[r2SCAN] Cd2ZrF8 [I-42m, No. 121]: electron DOS effective mass = 0.58 m₀, NC (300 K) = 1.1e+19 cm⁻³, energy difference between the first and second conduction bands = 1.50 eV, effective mass of holes = 3.4 m₀, valence band DOS mass = 11 m₀, valence band effective density of states Nv at 300 K = 8.6e+20 cm⁻³
[r2SCAN+rVV10 with HSE06 band edges] B8 MgTe, Al substituting for Mg (Al_Mg), at the defect's most favorable μ limit (remark: further charges may be stable): E_form (EF at midgap) = 0.42 eV
[r2SCAN] AgAsO2 [C2, No. 5]: maximum squared thickness-shear coupling factor = 3.9 %, maximum clamped-film piezoelectric constant e31,f = 0.30 C m⁻², energy harvesting figure of merit in the optimum orientation = 1.2 GPa
[r2SCAN] CaP3O9 [C2221, No. 20]: zz component of the Ca electric-field-gradient tensor in its principal axis system = 0.36 ×10²¹ V/m², EFG asymmetry parameter η at the Ca site = 0.89, absolute value of the nuclear quadrupole coupling constant of calcium = 0.356 MHz, highest Ca NQR frequency = 0.070 MHz
[r2SCAN+rVV10] SrAgCl4 [Pmmn]: density of states at the Fermi level = 0.12 per eV per atom
[r2SCAN] Ir2FeGa [I4/mmm, No. 139], recoil-free γ-ray resonance absorption by iridium-193: Ir Mössbauer shift δ (w.r.t. Ir metal) = -0.77 mm/s
[r2SCAN] Hf4NiGe [I422, No. 97]: interband ε2 at 3 eV = 13, interband ε2 at 5 eV = 7.7
[r2SCAN] FeCoNi6 [P4/mmm]: saturation magnetization = 1.28 T, spin polarization ratio at the Fermi level = -69 %
[r2SCAN+U] pauflerite (VO(SO4)): average volume per atom = 11.8 Å³ per atom; vs expt.: volume = 11.72 Å³/atom (diffraction)
[r2SCAN+rVV10] NaScO2(0001) on an YOF(0001) substrate: W_sep = 0.302 J/m2, shortest film–substrate distance = 2.35 Å, interfacial dipole energy = -0.0744 eV
[r2SCAN] SrPd3P2 [C2/m, No. 12]: density = 7.44 g cm⁻³, decomposition energy (negative if stable) = 32 meV per atom, cohesive energy = 4.30 eV atom⁻¹, DOS at the Fermi level = 0.43 per eV per atom
[r2SCAN] Na4Ca2MgGe2N6 [C2/m, No. 12]: magnetic moment per atom = 0.00 Bohr magnetons per atom
[r2SCAN with HSE06 band edges] BaGeO3 [P212121], La on Ba's site: number of unpaired electrons in the +1 charge state = 0.00, number of unpaired electrons in the 0 charge state = 1, number of unpaired electrons in the -1 charge state = 0.00
[r2SCAN] BaCa2MgRh [P4/mmm, No. 123]: C_abs/V of a small sphere in water (400–700 nm) = 30 μm²/μm³, C_abs/V of a small sphere in water (700–1350 nm) = 8.9 μm²/μm³
[DSH] CaYLiS3 [C2/m]: computed band gap = 3.06 eV
[r2SCAN] NiRhSn4 [P4/mmm]: phonon-limited resistivity at 300 K along the most conductive direction (r2SCAN) = 12.80 micro-ohm cm, resistivity anisotropy ρ_max/ρ_min (r2SCAN) = 1.41, phonon contribution to the resistivity at 77 K (Ziman formula, r2SCAN meta-GGA) = 2.53 micro-ohm cm, temperature coefficient of resistivity (TCR) due to electron-phonon scattering at 300 K, calculated with r2SCAN = 0.353 % per K, τ_Drude (300 K, r2SCAN) = 12.3 fs, unscreened plasma frequency ωp from the r²SCAN functional = 5.30 eV
[Boltzmann equation in r2SCAN+U] monoclinic Gd2Mo3O12: proportion of κ_lat due to intermode phonon tunnelling at 300 K (Boltzmann transport, r²SCAN+U) = 39.71 %, mean phonon Γ/ω (r2SCAN+U, 300 K) = 4.5 %
[r2SCAN+U] La2NiO3F2 [Cccm, No. 66]: NN Ni–O separation = 2.05 Å, NN Ni–F separation = 2.17 Å, NN La–O separation = 2.36 Å
[r2SCAN+rVV10] Ni2CuAuS8 [C2/m, No. 12]: average volume per atom = 17.4 Å³ per atom
[r2SCAN] C14 PrOs2: average volume of praseodymium atoms by Bader partitioning = 17.6 Å³, average volume of osmium atoms by Bader partitioning = 19.7 Å³
[r2SCAN with HSE06 band edges] ordered Mg0.5Hg0.5O [R-3m, No. 166], H in an interstitial position (H_i) (remark: further charges may be stable): number of unpaired electrons in the +1 charge state = 0.00, number of unpaired electrons in the 0 charge state = 1
[r2SCAN] Pd13Te3 [Fd-3m, No. 227]: density of states at the Fermi level = 0.54 per eV per atom
[r2SCAN] Y3CuAl3Si2 [P-62m]: NN Cu–Al separation = 2.64 Å, NN Al–Si separation = 2.71 Å, NN Y–Cu separation = 2.80 Å
[revPBE+D3] ferroelectric LiTaO3 [R3c]: average volume per atom = 10.5 Å³ per atom; vs expt.: volume = 10.57 Å³/atom (293 K, diffraction)